ZnTiMo(PO<sub>4</sub>)<sub>3</sub> (R3c) by r2SCAN+U → bulk-to-shear modulus ratio 3.16, P-wave velocity V<sub>P</sub> 7.31 km s⁻¹, transverse sound velocity 3.45 km s⁻¹, mean sound speed 3.88 km s⁻¹, characteristic Debye temperature Θ 497 K, κ<sub>ph</sub>,min 1.5 W/(m K)
LiAgPdF<sub>6</sub> (P-31c) by r²SCAN → E<sub>f</sub> -1.9 eV per atom
Y6CN2 (C2/m) by r2SCAN+rVV10 → DOS at the Fermi level 0.47 per eV per atom
BiCm3O3 (C2/m) by r²SCAN → total moment μ<sub>tot</sub> 0.00 μB per formula unit
BaY<sub>2</sub>CuO<sub>5</sub> (Pnma) by HSE06+D3 → a-axis length 12.027 Å, lattice constant b 5.598 Å, c lattice constant 7.053 Å [expt.: a = 12.179, b = 5.659, c = 7.133 Å (diffraction, on the paper's own axes)]
Cs<sub>2</sub>Al<sub>2</sub>Si<sub>3</sub>O<sub>10</sub> (Fdd2) by HSE06 → theoretical energy gap 6.6 eV
MgTlBi (P4/nmm) by r2SCAN+rVV10 → atomic volume 30 Å^3/atom
K3TlPu2Se6 (C2/m) by r2SCAN+rVV10 shifted to the HSE06 gap → RI (long-wavelength limit) 2.98, clamped-ion dielectric permittivity ε(∞) 8.89, refractive index n (λ = 589 nm) 2.39, birefringence Δn at long wavelengths 0.871, birefringence Δn at 589 nm 0.405, lowest photon energy with direct absorption coefficient α<sub>dir</sub> ≥ 1 μm⁻¹ 0.62 eV
SbB<sub>3</sub>O<sub>6</sub> (C2) by r²SCAN (remark: signs depend on the cell's orientation) → bare electronic contribution to r<sub>61</sub> 0.07 pm/V, bare electronic contribution to r<sub>43</sub> -0.11 pm/V, bare electronic contribution to r<sub>63</sub> 0.47 pm/V, bare electronic contribution to r<sub>41</sub> 0.50 pm/V, bare electronic contribution to r<sub>12</sub> 0.09 pm/V, bare electronic contribution to r<sub>22</sub> 0.56 pm/V
Li8BiMg48Sc7O64 (I4/mmm) by HSE06 → theoretical energy gap 4.8 eV
CeNiZn (P-62m) by r²SCAN → Ce 5d projected DOS at the Fermi level (states/eV per Ce atom) 0.68, Ce 4f projected DOS at the Fermi level (states/eV per Ce atom) 1.78, Ni 3d projected DOS at the Fermi level (states/eV per Ni atom) 0.22, Zn 3d projected DOS at the Fermi level (states/eV per Zn atom) 0.012
Fr<sub>2</sub>K<sub>4</sub>Co<sub>2</sub>O<sub>5</sub> (P4<sub>2</sub>/mnm) by r2SCAN+rVV10 → modulus of rigidity (G) 9.9 GPa, Young's modulus E 27.4 GPa